DFT results

dolomite CaMgC2O6 by PET-MAD-S 1.6 (machine-learned potential) => atomic volume 10.7 Å³ per atom [expt.: volume 10.67 Å³/atom (297 K, diffraction)]
zinc blende gallium monophosphide by DFT (LDA) => atomic volume 19.7 Å³ per atom [expt.: volume 20.24 Å³/atom (diffraction)]
yttrium hexaboride (space group Pm-3m) by DFT (LDA) => atomic volume 9.5 Å³ per atom
stishovite (silicon(IV) oxide), under uniaxial strain of -1% in the [100] direction by PET-OMAD-S (machine-learned potential) => atomic volume 7.8 Å³ per atom [expt.: unstrained SiO2 (P42/mnm): volume 7.77 Å³/atom (diffraction)]
aluminium antimonide (space group F-43m) by rSCAN => atomic volume 29.3 Å³ per atom [expt.: volume 28.86 Å³/atom (diffraction)]
MoCr2C2 (space group Cmcm) by DFT-r2SCAN => atomic volume 10.3 Å³ per atom
zinc blende indium monophosphide by GFN1-xTB (tight binding) => atomic volume 26.7 Å³ per atom [expt.: volume 25.03 Å³/atom (diffraction)]
AgNCO (space group R3m) by DFT-PBEsol => atomic volume 14.6 Å³ per atom
Li2CaBeN2 (space group P-421m) by DFT-r2SCAN => atomic volume 12.1 Å³ per atom
La2MnTcO6 (space group R-3) by r2SCAN+U => atomic volume 12.9 Å³ per atom
β-barium tetraborate by r2SCAN+rVV10 => atomic volume 8.8 Å³ per atom
Cs4Th3O8 (space group R-3m) by DFT-PBE => atomic volume 23.5 Å³ per atom
elemental tantalum (space group Im-3m) by DFT-PBE => atomic volume 18.3 Å³ per atom [expt.: volume 18.06 Å³/atom (diffraction)]
cubic boron monoarsenide, +0.8% (111) biaxial strain by DFT-PBEsol => atomic volume 13.7 Å³ per atom [expt.: unstrained BAs (F-43m): volume 13.63 Å³/atom (diffraction)]
La2Pd2Pb (space group P4/mbm) by DFT-r2SCAN => atomic volume 25.3 Å³ per atom [expt.: volume 24.87 Å³/atom (diffraction)]
ordered Ga0.25Sc0.25In0.5N (space group I-4m2) by DFT-PBEsol => atomic volume 11.5 Å³ per atom
TiMoN (space group P3m1) by RPBE => atomic volume 12.5 Å³ per atom
zinc blende cadmium monosulfide (space group F-43m), +4.5% (001) biaxial strain by PET-OMAD-S (machine-learned potential) => atomic volume 25.1 Å³ per atom [expt.: unstrained CdS (F-43m): volume 24.81 Å³/atom (diffraction)]
ordered SnTe0.5Se0.5 (space group P21/m) by r2SCAN+rVV10 => atomic volume 29.9 Å³ per atom
LiAuGe (space group P63/mmc) by DFT (LDA) => atomic volume 15.9 Å³ per atom
potassium hexafluoroprotactinate(V) (space group P-31c) by DFT-r2SCAN => atomic volume 20.0 Å³ per atom
TiVO4 (space group Pnc2) by DFT-r2SCAN => atomic volume 10.0 Å³ per atom
B2 LiMg (space group Pm-3m) by DFT-r2SCAN => atomic volume 20.2 Å³ per atom
zinc blende ZnSe by DFT-PBEsol => atomic volume 22.3 Å³ per atom [expt.: volume 22.55 Å³/atom (diffraction)]
ordered WSe1.75Te0.25 (space group P3m1), +1% (0001) biaxial strain by PBE+D3(BJ) => atomic volume 20.7 Å³ per atom
CsTl2GaF6 (space group P-1) by DFT-HSE06 => atomic volume 19.4 Å³ per atom
La-123 (LaBCO), +2% (001) biaxial strain by DFT-PBEsol => atomic volume 13.9 Å³ per atom
LaI2 (space group P-3m1), no spin by r2SCAN+rVV10 => atomic volume 39.8 Å³ per atom [expt.: LaI2 (I4/mmm): volume 35.81 Å³/atom (diffraction)]
lead(II) metasilicate (space group P21/c) by DFT-PBE => atomic volume 17.0 Å³ per atom [expt.: PbSiO3 (P2/c): volume 14.79 Å³/atom (diffraction)]
BaTl2Pb2 (space group I4/mmm) by DFT-r2SCAN => atomic volume 35.6 Å³ per atom
Mn2HgSn (space group Pmmm), +4.5% (100) biaxial strain by MACE-MPA-0 (machine-learned potential) => atomic volume 19.2 Å³ per atom
SrLa3InSe3 (space group Pm-3m) by r2SCAN+rVV10 => atomic volume 30.6 Å³ per atom